DFT results

According to TASK, Zr_Hf in HfPtAl (space group P-62c, #190) (1/12 substitution) has a density of states within about 0.4 eV of the Fermi level of 0.320 states/eV per atom.
At the mTASK level, Ge3Se4 (space group Pbam, #55) shows a density of states within about 0.4 eV of the Fermi level of 0.128 states/eV per atom.
At the r2SCAN+SOC level, Zn_Al in Cu7Al (space group Fm-3m, #225) (1/4 substitution) shows a density of states within about 0.4 eV of the Fermi level of 0.279 states/eV per atom.
At the HISS level, Zr3Co2Zn (space group P4/mmm, #123) shows a density of states within about 0.4 eV of the Fermi level of 0.472 states/eV per atom.
At the LDA level, LaPd4Ga (space group Cmmm) shows a density of states within about 0.4 eV of the Fermi level of 0.359 states/eV per atom.
At the r²SCAN level, a neutral Si-on-Ge antisite in VW2GeSi5 (space group I4mm) (36-atom cell) shows a density of states within about 0.4 eV of the Fermi level of 0.245 states/eV per atom.
At the HSE12 level, Ni_Pd in PdCu4 (space group C2/m, #12) (1/6 substitution) shows a density of states within about 0.4 eV of the Fermi level of 0.226 states/eV per atom.
According to LDA, MoAl12 (space group Im-3, #204) has a density of states within about 0.4 eV of the Fermi level of 0.335 states/eV per atom.
At the PBEsol level, Sc8AsP5Te2 (space group Immm, #71) shows a density of states within about 0.4 eV of the Fermi level of 0.282 states/eV per atom.
According to HSE06, Fe2CoGe (space group C2/m, #12) has a density of states within about 0.4 eV of the Fermi level of 0.286 states/eV per atom, a spin polarisation near the Fermi level of -11.20 % and a largest spin moment on one atom of 3.191 μB.
According to r2SCAN+SOC, Pb_Bi (3-fold site) in Bi4As3 (space group R-3m, #166) (1/16 substitution) has a density of states within about 0.4 eV of the Fermi level of 0.483 states/eV per atom.
According to MVS, Ti4CrMoCo2 (space group P4/mmm, #123) (SL with (m, n) = (1, 1)) has a density of states within about 0.4 eV of the Fermi level of 0.745 states/eV per atom, a spin polarisation near the Fermi level of -18.45 % and a largest spin moment on one atom of 2.329 μB.
In the lab, Mn5Ge3 (P63/mcm) shows an ordered moment of 2.35 μB (hexagonal Mn5Si3-type (D8_8), powder, for Mn, 50 K, vibrating sample magnetometry). At the LDA level, hexagonal Mn5Ge3 shows a density of states within about 0.4 eV of the Fermi level of 1.028 states/eV per atom, a spin polarisation near the Fermi level of -1.47 % and a largest spin moment on one atom of 2.706 μB.
At the SCAN level, Ti8C4N3O (space group R-3m) shows a density of states within about 0.4 eV of the Fermi level of 0.326 states/eV per atom.
At the HSE06 level, Co2Cu2Ni (space group P-1) (P-1 order with 61% unlike pairs) shows a density of states within about 0.4 eV of the Fermi level of 0.263 states/eV per atom, a spin polarisation near the Fermi level of -24.41 % and a largest spin moment on one atom of 2.218 μB.
At the PBEsol level, Pd8SnAs2 (space group P-1, #2) shows a density of states within about 0.4 eV of the Fermi level of 0.407 states/eV per atom, a shear modulus (Hill average) of 43.80 GPa, a Young's modulus (Hill average) of 121.2 GPa, a Poisson's ratio (Hill average) of 0.383, a longitudinal speed of sound in a polycrystal of 4.597 km/s and a transverse speed of sound in a polycrystal of 2.001 km/s.
At the MS-B86bl level, Pb_Mn in MnFe2Si (space group Fm-3m, #225) (1/8 substitution) shows a density of states within about 0.4 eV of the Fermi level of 0.577 states/eV per atom, a spin polarisation near the Fermi level of 75.81 %, a net spin moment of the cell of 21 μB and a largest spin moment on one atom of 2.738 μB.
At the HISS level, Ta2PdRu5Si4 (space group I4/mmm, #139) shows a density of states within about 0.4 eV of the Fermi level of 0.292 states/eV per atom.
At the PBEsol level, ordered TiNiGe0.25Si0.75 (space group Pm, #6) (+1% uniaxial deformation along [100]) shows a density of states within about 0.4 eV of the Fermi level of 0.534 states/eV per atom, an energy relative to the unstrained cell of 0.860 meV/atom and a uniaxial stress, positive in tension of 2.223 GPa.
At the HSE06 level, Pt3PdCoNiSi3Ge3 (space group P1, #1) (SL with (m, n) = (2, 2)) shows a density of states within about 0.4 eV of the Fermi level of 0.125 states/eV per atom.
At the r²SCAN level, Mo_Cr in HfCrAs (space group P31m, #157) (1/9 substitution) shows a density of states within about 0.4 eV of the Fermi level of 0.709 states/eV per atom.
At the PBEsol level, IrSn (space group Cmcm) shows a density of states within about 0.4 eV of the Fermi level of 0.448 states/eV per atom and an energy relative to the Cmcm structure of 0.55 meV/atom.
At the PBEsol level, W substituting for Pd (site 2 of 2) in D024 TiPd3 (space group P63/mmc) (1 in 36) (remark: doubtful: the average over energy may be far from the value at the Fermi level itself, and can even change the other way) shows a density of states within about 0.4 eV of the Fermi level of 0.438 states/eV per atom.
At the HSE06 level, neutral V_Sb (5-fold site) in Hf2SnSb3 (space group P-4m2, #115) (24-atom supercell) shows a density of states within about 0.4 eV of the Fermi level of 0.263 states/eV per atom.